We ran r²SCAN on defect chalcopyrite ZnGa2Te4 (I-4) and found that its mass density is 5.51 g/cc, its ΔE vs. competing phases is -16 meV per atom and its cohesive energy Ec is 2.79 eV/atom. When it is measured, the density is 5.67 g/cm³ (defect chalcopyrite, structure assignment uncertain).
We ran r2SCAN+rVV10 on LaCoH5 (Immm) and found that its maximum atomic magnetic moment μ_max is 0.63 μB, its μ_0M_s is 0.00 T and its energy of the lowest non-ferromagnetic order relative to the ferromagnetic state is -132 meV per magnetic atom.
We ran PBEsol on a 2D sheet of As2Te3 (under an in-plane biaxial strain of +1.6%) and found that its energy relative to the unstrained structure is 3.025 meV per atom and its average in-plane stress (tensile positive) is 0.767 N/m.
When Na3Ca2Ir3O12 (P-62m) is calculated with PBE, the mass density is 6.01 g/cc, the cohesive energy Ec is 4.76 eV/atom and the Fermi-level density of states is 0.39 per eV per atom.
We ran r²SCAN on BeLiSb (P63mc) and found that its mass density is 4.50 g/cc, its ΔE vs. competing phases is 15 meV per atom and its cohesive energy Ec is 2.97 eV/atom.
When Tl3Au4 (R-3m) is calculated with PBEsol, quasi-harmonic to first order, the PBEsol coefficient of linear thermal expansion (CLTE) at 300 K, averaged over the three axes is 19.1 10⁻⁶/K and the PBEsol Grüneisen parameter γ at 300 K is 2.28.
We ran r²SCAN on Co3TaMo4N8 (P63/mmc) and found that its mean atomic volume is 9.7 Å^3/atom.
When SrIF (Pnma) is calculated with r²SCAN, the mass density is 4.58 g/cc, the ΔE vs. competing phases is 46 meV per atom and the cohesive energy Ec is 4.41 eV/atom.
When Ca2SrNSb (P4/mmm) is calculated with PBE (remark: doubtful: the gap is so narrow that the bands may be inverted), the CBM effective mass is 0.14 m_e.
When ScLiK2Sb2 (P-4m2) is calculated with r²SCAN, the theoretical energy band gap is 1.53 eV.
We ran r²SCAN on Bi2MgSr (P4/nmm) and found that its E_form is -0.72 eV/atom.
We ran r²SCAN on ZnGeAsP (I212121) and found that its E_form is -0.25 eV/atom.
We ran r²SCAN on MnMg2H7 (Cmme) and found that its mass density is 2.54 g/cc, its ΔE vs. competing phases is 9 meV per atom and its cohesive energy Ec is 2.51 eV/atom.
When Mg2SbI (I-42d) is calculated with PBEsol, the theoretical energy band gap is 1.44 eV.
We ran r2SCAN+rVV10 on Cu5K2P3 (R3m) and found that its total magnetic moment per atom is 0.00 μB per atom.
We ran r2SCAN+rVV10 on SeCl2 (C2) and found that its mass density is 3.07 g/cc and its cohesive energy Ec is 2.09 eV/atom.
When AuTm2Si3 (Imm2) is calculated with r²SCAN, the E_form is -0.77 eV/atom.
When MnCrSi2P4 (Pc) is calculated with r²SCAN, the mass density is 3.03 g/cc, the ΔE vs. competing phases is 114 meV per atom, the cohesive energy Ec is 3.97 eV/atom and the Fermi-level density of states is 0.14 per eV per atom.
We ran PBE on GdSc2 (P6/mmm) and found that its mass density is 5.06 g/cc, its ΔE vs. competing phases is 60 meV per atom, its cohesive energy Ec is 3.91 eV/atom and its Fermi-level density of states is 1.82 per eV per atom.
When MgCdGe2P4 (I-4) is calculated with r2SCAN+rVV10, the mean atomic volume is 22.0 Å^3/atom.
We ran the RPA on the volume (on PBEsol's orbitals) on SnZrBa4O8 (Cmmm) and found that its volume in the random-phase approximation is 16.60 Å^3/atom.
When NbCu (P63/mmc) is calculated with PBEsol, the C44 is 70.99 GPa, the orientationally averaged unscreened plasma frequency is 2.905 eV, the ħω_p,ab is 3.013 eV, the bare c-axis plasma frequency ωp,c is 2.677 eV, the direction-averaged ρλ is 22.66 10⁻¹⁶ Ω m² and the in-plane ρ0 × λ (⊥ c) is 21.73 10⁻¹⁶ Ω m².
When S3O4Cl6 (C2) is calculated with HSE06, the theoretical Eg (direct) is 4.13 eV.
When Mg5SrAs4 (P2/m) is calculated with r2SCAN+rVV10, the mass density is 3.67 g/cc, the ΔE vs. competing phases is 37 meV per atom and the cohesive energy Ec is 3.26 eV/atom.
When HfGeAs2Te6 (Cm) (spin polarization neglected) is calculated with r2SCAN+rVV10, the E_form is -0.28 eV/atom.
When ScCoO3 perovskite is calculated with r2SCAN+U, the mass density is 5.45 g/cc and the ΔE vs. competing phases is 46 meV per atom.
When a 2D sheet of CdBr2 is calculated with r²SCAN, the CBM effective mass is 0.39 m_e.
We ran r²SCAN on NaTlB2H8 (R-3m) and found that its total magnetic moment per atom is 0.00 μB per atom.
When YNa3F6 (Pmn21) (spin polarization neglected) is calculated with r²SCAN, the theoretical Eg (direct) is 6.90 eV.
When BeSO4 (I-4) is calculated with MACE-MPA-0 (machine-learned potential), the mean atomic volume is 12.4 Å^3/atom. Measurements on BeSO4 (I-4) find a volume of 11.59 Å³/atom (diffraction).
We ran an independent-particle absorption spectrum (r2SCAN+rVV10, shifted to HSE06's gap) on InZnSbTe (Pmn21) and found that its Δn at 589 nm is 0.179, its optical constant n at 589 nm is 3.84 and its theoretical absorption onset offset E_onset − Eg is 0.20 eV.
We ran PBE on SnPtO2 (R-3m) and found that its theoretical energy band gap is 0.00 eV.